Computed values

When cubic LaAlH6 [Fm-3m] is calculated with HSE06, the lowest optical-branch frequency at the BZ center (negative for an imaginary mode) is -248.9 cm⁻¹.
When monoclinic K2AcScTe4 [P2/m] is calculated with HSE06, the theoretical min. direct gap is 1.91 eV, the theoretical electronic band gap Eg with SOC included is 1.61 eV and the theoretical Eg^dir (with SOC) is 1.61 eV.
We ran r2SCAN+rVV10 on C9H21Bi [Pc] and found that its shear modulus G is 5.0 GPa, its E is 12.6 GPa, its lateral contraction ratio ν is 0.27, its density ρ is 2.10 g/cm3, its bulk modulus (K) is 9.3 GPa and its universal anisotropy is 0.54.
When monoclinic Y6GeS5 [C2/m] is calculated with r²SCAN, the hyperbolic spectral bandwidth Δ(ħω) is 0.00 eV and the mean imaginary dielectric constant ε₂ due to interband transitions at wavelengths of 800 to 2500 nm is 4.6.
We ran r²SCAN on Ag3Cu3Sn2 [Pmmm] and found that its bulk modulus K is 102 GPa.
When tetragonal LaCo2Sb2 [I4/mmm] is calculated with r²SCAN, the ΔHf is -0.49 eV per atom.
When orthorhombic Sr3Mo2N6 [Imm2] (at 600 K) is calculated with r²SCAN, the third- to second-order force ratio F3/F2 in percent at classical thermal displacements is 20, the percent 4-phonon contribution to τ⁻¹ of heat-carrying phonons is 9 and the wave-like tunneling share of κL in percent is 11.
We ran HSE06 on hexagonal boron phosphide [P63mc] and found that its theoretical min. direct gap is 3.83 eV and its density ρ is 3.00 g/cm3. As measured, BP (F-43m) has a smallest direct gap of 4.25 eV (film, photo- and electroreflectance). As measured, BP (cubic, F-43m) has a density of 2.97 g/cm³.
We ran HSE06 on spinel CuCrTiS4 [Imma] and found that its theoretical min. direct gap is 0.27 eV.
When orthorhombic FrAgO2 [Cmcm] is calculated with PBEsol+U, the isotropic shear modulus μ (Hill approximation) is 10.38 GPa, the VRH-averaged elastic modulus E is 27.75 GPa, the maximum zone-centre vibrational frequency of the computational cell is 581.7 cm⁻¹, the Poisson's ratio from the Hill-averaged bulk and shear moduli is 0.337, the isotropic aggregate VP is 2.629 km/s and the transverse wave speed cT in a polycrystalline solid is 1.304 km/s.
We ran PBEsol on monoclinic Pb2Sn2Se2STe [Cm] (+3% biaxial strain in the (001) plane, other dimensions held) (remark: without LO-TO splitting) and found that its highest optical phonon frequency at Γ is 167 cm⁻¹.
When monoclinic Cs2Al2P2S [C2/m] is calculated with HSE06, the theoretical minimum vertical band gap is 2.828 eV.
We ran r²SCAN on tetragonal Ca2Rh5SnSi2 [P4/mbm] and found that its ΔHf is -0.86 eV per atom.
We ran HSE06 on the Si 2p3/2 core level of monoclinic manganese metasilicate [P21/c] and found that its binding energy below the valence band edge is 100.38 eV.
When triclinic C14H14Cl2FeN3O3 [P-1] is calculated with r2SCAN+rVV10, the density-of-states mass of conduction electrons is 14 m_e, the conduction band effective density of states Nc at 300 K is 1.4e+21 cm⁻³, the ΔE to next CB (same spin) is 0.14 eV, the density-of-states mass md* for holes is 20 m_e, the Nv at 300 K is 2.2e+21 cm⁻³ and the splitting between the top valence band and the next same-spin band is 0.32 eV.
When tetragonal rubidium hexachlorotechnetate(IV) [I4/mmm] is calculated with HSE06, the theoretical Eg is 3.13 eV.
When trigonal CeZrSbO6 [P312] is calculated with HSE06 (remark: doubtful: it includes the strain energy of another functional's geometry), the ΔHf is -2.90 eV per atom.
We ran r2SCAN with HSE06 band edges on H_i in Aurivillius-phase strontium bismuth niobate [Cmc21] and found that its unpaired-spin count for q = +1 is 0.00 and its unpaired-spin count for q = 0 is 1.
When triclinic C22H12N2O2S [P-1] (at 1 GPa) is calculated with TM (remark: doubtful), the me* is 4.68 m_e.
We ran PET-OMat-S (machine-learned potential) on SnGe4C7 [P3m1] and found that its lowest optical-branch frequency at the BZ center (negative for an imaginary mode) is -27.02 cm⁻¹.
We ran r²SCAN on monoclinic ScPd2Al2 [C2/m] and found that its Drude plasma energy ħΩ_p is 4.02 eV, its rms electron group velocity at EF is 5.50 ×10⁵ m/s, its ρλ is 17.3 ×10⁻¹⁶ Ω m², its smallest principal plasma frequency is 3.37 eV, its ωp,max is 5.00 eV and its ρ0λ along the best axis is 11.7 ×10⁻¹⁶ Ω m².
We ran HSE06 on rhombohedral LaIrCuZn [R3m] and found that its ΔHf is -0.45 eV per atom.
We ran r²SCAN on cubic EuGaF6 [Fm-3m] and found that its splitting between the top valence band and the next same-spin band is 0.00 eV and its energy offset to the valence-band maximum of the other spin channel is 1.41 eV.
When orthorhombic Sr6PtAu2 [Pnnm] is calculated with r²SCAN, the DOS at EF with SOC is 0.38 per eV per atom.